Calculated properties

We ran PBEsol+DMFT on the (1 1 0) surface plane of InPd2Zr3 in No. 123 (4.4 Å thick film) and found that its electronic heat capacity coefficient γ is 30.936 mJ/(mol K²).
We ran PET-OMAD-S (machine-learned potential) on PtLi2Sb in No. 216 and found that its lowest optical phonon at the zone centre (negative if imaginary) is 121.8 cm⁻¹, its mean linear thermal expansion coefficient at 300 K is 17.66 10⁻⁶/K, its mean Grüneisen parameter at 300 K is 1.862, its heat capacity at constant pressure at 300 K is 92.16 J/(mol K) and its entropy at 298.15 K is 127.24 J/(mol K).
We ran r2SCAN on Cd2BiAg3O6 in No. 12 and found that its energy above hull is 0.0 meV/atom, its cohesive energy is 3.31 eV/atom, its states at Fermi level is 0.04 per eV per atom, its unenhanced Sommerfeld coefficient is 1.2 mJ/(mol K²), its density is 7.52 g/cm³ and its formation energy with spin-orbit coupling is -0.767 eV/atom.
When In2Ti6S in No. 189 is calculated with r2SCAN, the energy above hull is 28 meV/atom, the cohesive energy is 4.51 eV/atom, the states at Fermi level is 0.66 per eV per atom, the unenhanced Sommerfeld coefficient is 13.95 mJ/(mol K²) and the density is 5.84 g/cm³.
We ran r2SCAN on GaPt4Ca2Si3 in No. 115 and found that its energy above hull is 5 meV/atom, its cohesive energy is 5.38 eV/atom, its states at Fermi level is 0.46 per eV per atom, its unenhanced Sommerfeld coefficient is 10.9 mJ/(mol K²), its density is 9.53 g/cm³ and its formation energy with spin-orbit coupling is -0.990 eV/atom.
We ran r2SCAN on Au3In alloyed with Ni at 4 of 18 Au positions and found that its volume change on forming from the elements is -7.48 %, its heat of formation is -0.1023 eV/atom and its energy above competing phases is 0.039 eV/atom.
We ran r2SCAN on Ga3Mg8 in No. 2 and found that its energy above hull is 7 meV/atom, its cohesive energy is 2.15 eV/atom, its states at Fermi level is 0.29 per eV per atom, its unenhanced Sommerfeld coefficient is 7.5 mJ/(mol K²) and its density is 3.02 g/cm³.
We ran r2SCAN on CoIr2 in C2/m and found that its energy above hull is 33 meV/atom, its cohesive energy is 6.29 eV/atom, its states at Fermi level is 0.86 per eV per atom, its unenhanced Sommerfeld coefficient is 6.09 mJ/(mol K²), its density is 18.52 g/cm³ and its formation energy with spin-orbit coupling is 0.027 eV/atom.
When the (1 1 0) surface plane of Ru3Ti2Y in No. 123 (4.4 Å thick film) is calculated with PBEsol+DMFT, the electronic heat capacity coefficient γ is 21.414 mJ/(mol K²).
When SrSn5Te7 in Cmcm is calculated with r2SCAN+rVV10, the energy above hull is 28 meV/atom, the cohesive energy is 3.34 eV/atom, the states at Fermi level is 0.48 per eV per atom, the unenhanced Sommerfeld coefficient is 14.6 mJ/(mol K²), the density is 6.19 g/cm³ and the formation energy with spin-orbit coupling is -0.502 eV/atom.
When VLa2N2 in No. 12 is calculated with r2SCAN, the energy above hull is 55 meV/atom, the cohesive energy is 5.63 eV/atom, the states at Fermi level is 0.56 per eV per atom, the unenhanced Sommerfeld coefficient is 6.60 mJ/(mol K²) and the density is 6.71 g/cm³.
When GaAgBaGe2 in No. 119 is calculated with r2SCAN, the energy above hull is 45 meV/atom, the cohesive energy is 3.49 eV/atom, the states at Fermi level is 0.20 per eV per atom, the unenhanced Sommerfeld coefficient is 2.30 mJ/(mol K²) and the density is 6.68 g/cm³.
When HfGe in No. 194 is calculated with r2SCAN, the energy above hull is 38 meV/atom, the cohesive energy is 5.78 eV/atom, the states at Fermi level is 0.12 per eV per atom, the unenhanced Sommerfeld coefficient is 0.58 mJ/(mol K²), the density is 10.61 g/cm³ and the formation energy with spin-orbit coupling is -0.655 eV/atom.
In the lab, PtSb (P63/mmc) shows a formation enthalpy of -105 kJ/mol (298.15 K, direct synthesis calorimetry). We ran r2SCAN on PtSb in No. 11 and found that its energy above hull is 82 meV/atom, its cohesive energy is 4.47 eV/atom, its states at Fermi level is 0.43 per eV per atom, its unenhanced Sommerfeld coefficient is 2.02 mJ/(mol K²), its density is 13.15 g/cm³ and its formation energy with spin-orbit coupling is -0.319 eV/atom.
We ran r2SCAN on AlZn3Zr12 in No. 123 and found that its energy above hull is 24 meV/atom, its cohesive energy is 4.94 eV/atom, its states at Fermi level is 0.82 per eV per atom, its unenhanced Sommerfeld coefficient is 30.9 mJ/(mol K²) and its density is 6.64 g/cm³.
When nickelaustinite (CaNiAsO5H) is calculated with r2SCAN+U, the vibrational entropy (50 K) is 7.2 J/(mol K), the vibrational entropy (100 K) is 35.1 J/(mol K), the vibrational entropy (200 K) is 98.1 J/(mol K), the vibrational entropy (298 K) is 153.9 J/(mol K), the vibrational entropy (600 K) is 277.2 J/(mol K) and the vibrational entropy (1000 K) is 380.7 J/(mol K).